First-principles data

Compound; Symmetry; Case; Functional; Remark; Theoretical band gap [eV]; observed
Ag8Cd4TiSi3Te8Se8; C2; -; DD-r²SCANH with spin-orbit coupling; -; 1.43; -
MoMn3Ga2C2 (molybdenum manganese gallium carbide); P3m1; -; r2SCAN; -; 0.00; -
InTlAl3Sb5 (indium thallium aluminum antimonide); Imm2; -; r²SCANh; -; 0.99; -
(NH4)2SiF6; P63mc; -; r²SCAN+rVV10; -; 7.83; -
Ca2MnO4; I4/mmm; -; LDA; not the ground state; 0.00; -
Be2CoCl6; C2/c; -; HSE06; -; 4.64; -
ScRuZn5 intermetallic; P4/mmm; (001) plane strained biaxially by +2.4%; MS-PBEl; -; 0.00; -
CdMnTe2 (cadmium manganese telluride); Cm; -; PBEsol; -; 0.92; CdMnTe2 (alloy, F-43m): band gap 2.2 eV (293 K, optical absorption edge)